Simulation summary

1. CEu$_2$GeO$_7$ (P$\bar{1}$): DFT (r2SCAN) hole mass (at 22° from [110]) 3.3 m_e, hole mass (at 23° from [1−10]) 11 m_e, hole mass (at 12° from c) 24 m_e
2. PbUSiO$_6$·H$_2$O (P2$_1$/c): DFT (r2SCAN) mean electron effective mass 32.00 m_e
3. CSnTi$_3$ (Pm$\bar{3}$m), double counting: fixed, bands: pbesol, kelvin: 600: PBEsol+DMFT at 600 K with a fixed double counting, paramagnetic paramagnet's gap by DMFT 0.0 eV, mass enhancement by DMFT 1.33, electronic heat capacity coefficient γ by DMFT, per formula unit 13.5 mJ/(mol K²), paramagnet's largest lasting local moment along one axis by DMFT 0.25 μB, largest instantaneous local moment along one axis by DMFT 1.64 μB
4. RhYZn$_4$ (F$\bar{4}$3m): DFT (r2SCAN) energy above hull 0.0 meV/atom, cohesive energy 3.09 eV/atom, density 8.13 g/cm³
5. Na5(IO3)4F·2H2O (I4): hybrid DFT (HSE06) calculated least direct gap 4.81 eV
6. CdCsGdSe$_3$ (Cmcm): revPBE lattice constant a 4.398 Å, lattice constant b 16.790 Å, lattice constant c 11.446 Å; vs experiment: a = 4.278, b = 15.832, c = 11.155 Å (153 K, diffraction, on the paper's own axes)
7. amorphous Si–H (56 at.% Si and 44 at.% H, 1.948 g/cm3): r²SCAN+rVV10 (remark: a learned potential made the glass) mean Born charge (H) -0.58 e, mean Born charge (Si) 0.46 e
8. Nb$_2$Pd$_8$Ti (C2/m): DFT (r2SCAN) resistivity times mean free path along worst axis 28.2 ×10⁻¹⁶ Ω m²
9. BaAgBiTe3 (P21/m), holes: r²SCAN with spin–orbit coupling (remark: The undoped crystal's own electrons and holes change the coefficient by 10 μV/K or more up to 10¹⁸ per cm³ at 300 K, up to 10¹⁹ at 600 K and up to 10²⁰ at 900 K, and the second set's often at heavier doping and lower temperature too. Those values, of which some even have their sign reversed, hang on the gap, and on giving electrons and holes the same relaxation time. r2SCAN usually makes a gap too narrow. HSE06 gives these bands a gap of 0.54 eV) highest power factor over relaxation time (300 K) 8.7 ×10¹⁰ W/(m K² s), highest power factor over relaxation time (600 K) 12 ×10¹⁰ W/(m K² s), highest power factor over relaxation time (900 K) 12 ×10¹⁰ W/(m K² s)
10. BeCdTe$_2$ (Pmc2$_1$): r²SCAN+rVV10 shifted to the HSE06 gap refractive index at long wavelengths 2.66, electronic permittivity 7.10, refractive index at 589 nm 2.90, birefringence at long wavelengths 0.072, birefringence at 589 nm 0.081, onset of direct absorption at 1 per μm 2.75 eV
11. TaNbW2 (Pmmm): DFT (PBEsol) formation energy -0.1 eV/atom
12. SrRuGe (P4/nmm): r²SCAN+rVV10 field gradient Vzz (Sr) -2.47 ×10²¹ V/m², field gradient's asymmetry (Sr) 0.00, quadrupole coupling size (Sr) 18.2 MHz, highest NQR line (Sr) 3.03 MHz, field gradient Vzz (Ru) 7.54 ×10²¹ V/m², field gradient's asymmetry (Ru) 0.00